Experimental results

VRu (tetragonally distorted CsCl type, P4/mmm, 2 atoms per cell) was studied experimentally, and its unit cell volume equals 27 Å³.
FeV (CsCl type, Pm-3m, Z = 1) was studied experimentally, and its unit cell volume equals 25 Å³.
HfSiSe (P4/nmm, Z = 2, diffraction) was studied experimentally, and its unit cell volume equals 110 Å³.
Sr3MoN4 (C2/c, 96 atoms per cell, 293 K, diffraction) was studied experimentally, and its unit cell volume equals 1800 Å³.
As measured, C15H24CrN3 (R3, hexagonal axes, 129 atoms per cell, 293 K, diffraction) is found to have a unit cell volume of 1170 Å³.
As measured, C3H7O4N (Pna21, Z = 4, 294 K, diffraction) is found to have a unit cell volume of 556 Å³.
BaB6 (Pm-3m, Z = 1, diffraction) was studied experimentally, and its unit cell volume equals 78 Å³.
FeSe (tetragonal PbO/PbFCl type, P4/nmm, Z = 2, powder XRD) was studied experimentally, and its unit cell volume equals 79 Å³.
H8C5O3 (C2/c, Z = 4, 100 K, diffraction) was studied experimentally, and its unit cell volume equals 558 Å³.
As measured, NaBePO4 (P21/c, 84 atoms per cell, diffraction) is found to have a unit cell volume of 895 Å³.
LaO (rock salt, Fm-3m, Z = 4, phase prepared at high pressure) was studied experimentally, and its unit cell volume equals 136 Å³.
As measured, Ni2MnGa (L21, Fm-3m, 16 atoms per cell, 293 K, X-ray diffraction) is found to have a unit cell volume of 198 Å³.
As measured, Co3O4 (spinel, Fd-3m, 56 atoms per cell) is found to have a unit cell volume of 528 Å³.
CaFe2As2 (tetragonal ThCr2Si2-type, I4/mmm, 10 atoms per cell, 300 K, diffraction) was studied experimentally, and its unit cell volume equals 175 Å³.
C22H12S (P21, Z = 2, 298 K, diffraction) was studied experimentally, and its unit cell volume equals 699 Å³.
C12H8Cu3N14O6 (P-1, Z = 1, 293 K, diffraction) was studied experimentally, and its unit cell volume equals 506 Å³.